Simulation summary

brucite magnesium dihydroxide in P-3m1; optB88-vdW; bulk modulus K 52 GPa [experimental value: bulk modulus 42 GPa (quasi-hydrostatic compression)]
Nb1 O6 Rh1 Ru1 in P-31c; r²SCAN; bulk modulus K 249 GPa
Cd1 Mg2 Se5 Zn2 in Imm2; r2SCAN+rVV10; bulk modulus K 57 GPa
Au1 Rb3 Te2 in R-3c; r2SCAN+rVV10; bulk modulus K 15 GPa
Ca4 Cu2 Mg3 in C2/m; r²SCAN; bulk modulus K 29 GPa
Cu1 Mo1 O3 in C2/c; r2SCAN+U; bulk modulus K 205 GPa
rutile manganese difluoride in P4<sub>2</sub>/mnm; HSE06; bulk modulus K 91 GPa [experimental value: bulk modulus 86 GPa]
As1 La4 N2 Te2 in C2/m; r2SCAN+rVV10; bulk modulus K 53 GPa
Bi1 K1 Li6 O6 in R-3m; r²SCAN; bulk modulus K 90 GPa
K1 Rh1 Te2 in P-3m1; rev-vdW-DF2; bulk modulus K 43 GPa
Br1 I2 Mg6 N3 in P-3m1; r²SCAN; bulk modulus K 75 GPa
PrGa2 in P6/mmm; r²SCAN; bulk modulus K 76 GPa
Ba1 Fe1 Pr2 S5 in I4/mcm; r²SCAN; bulk modulus K 65 GPa
Ga1 La1 Zn1 in C2/m; r²SCAN; bulk modulus K 58 GPa
ScAl3C3 in P63/mmc; r²SCAN; bulk modulus K 177 GPa
Cu1 La2 Rh1 in Amm2; r²SCAN; bulk modulus K 67 GPa